Simulation summary

| Compound | Symmetry | System | measured | Functional | Remark | Result |
|---|---|---|---|---|---|---|
| C₁₂H₁₆Cl₄N₂O₆Pt | P1̄ | P = 8 GPa | C12H16Cl4N2O6Pt (P-1) at ambient pressure: volume = 11.36 Å³/atom (173 K, diffraction) | HSE06+D3(BJ) | doubtful: the cell isn't fully relaxed | volume 8.6 Å³ per atom |
| AgAlSiSe₄ | I4̄ | electrons in the conduction band | - | r2SCAN + spin-orbit coupling | - | Seebeck coefficient at 900 K (doping 1e+18 per cm³) -576 μV/K; Seebeck coefficient at 900 K (doping 1e+19 per cm³) -383 μV/K; Seebeck coefficient at 900 K (doping 1e+20 per cm³) -219 μV/K; Seebeck coefficient at 900 K (doping 1e+21 per cm³) -114 μV/K |
| SbPS | P1 | - | - | r2SCAN and r2SCAN+rVV10 | signs depend on the cell's orientation | Pockels coefficient (r63) 1.99 pm/V; Pockels coefficient (r53) -1.68 pm/V; Pockels coefficient (r13) -1.37 pm/V; Pockels coefficient (r52) 1.37 pm/V; Pockels coefficient (r31) -0.77 pm/V; Pockels coefficient (r43) 0.39 pm/V |
| amorphous Hf0.6Sc0.4O1.31N0.33 on GaN | - | - | - | r2SCAN with hybrid band edges | a learned potential made the glass | hole barrier 0.113 eV |